{"formula": "Rh2IrH2", "sg": "I4/mmm", "xc": "r2SCAN meta-GGA", "largest local moment [μB]": 0.48, "net magnetization [T]": 0.32, "magnitude of the spin polarization at the Fermi level [%]": 32, "ferromagnetic stabilization energy relative to the lowest competing magnetic order [meV per magnetic atom]": 5}
{"formula": "Mn3Ga", "sg": "Pm-3m", "xc": "r2SCAN meta-GGA", "remark": "the magnetic order is undecided", "largest local moment [μB]": 3.63, "net magnetization [T]": 0.00, "magnitude of the spin polarization at the Fermi level [%]": 0.0, "ferromagnetic stabilization energy relative to the lowest competing magnetic order [meV per magnetic atom]": -69, "experiment": "Mn3Ga (D0_22, I4/mmm): saturation magnetisation = 0.23 T (298 K); Mn3Ga (I4/mmm): ordered moment = 2 μB (powder, for Mn, neutron diffraction)"}